## Cr3 Ta2 V1 (No. 166)
DFT (r2SCAN) results
compression modulus: 248 GPa

## Ir1 Rh5 Zr6 (No. 71)
DFT (r2SCAN) results
mean Bader effective charge Q_B of Zr: 1.60 e
mean Bader effective charge Q_B of Rh: -1.50 e
mean Bader effective charge Q_B of Ir: -2.07 e

## Be3N2 (P63/mmc)
DFT-PBEsol results
cell volume per atom: 6.8 A^3/atom
experiment: Be3N2 (Ia-3): volume 6.75 Å³/atom (diffraction)

## Ir1 Ru2 V1 (No. 40)
DFT (r2SCAN) results
remark: metallic, and in good metals electrons carry most of the heat
Pugh's ductility index (B/G): 1.95
longitudinal sound velocity: 6.16 km/s
shear-wave speed c_s: 3.40 km/s
average sound velocity: 3.78 km/s
Debye temperature (Θ_D): 472 K
minimum phonon thermal conductivity: 1.3 W m⁻¹ K⁻¹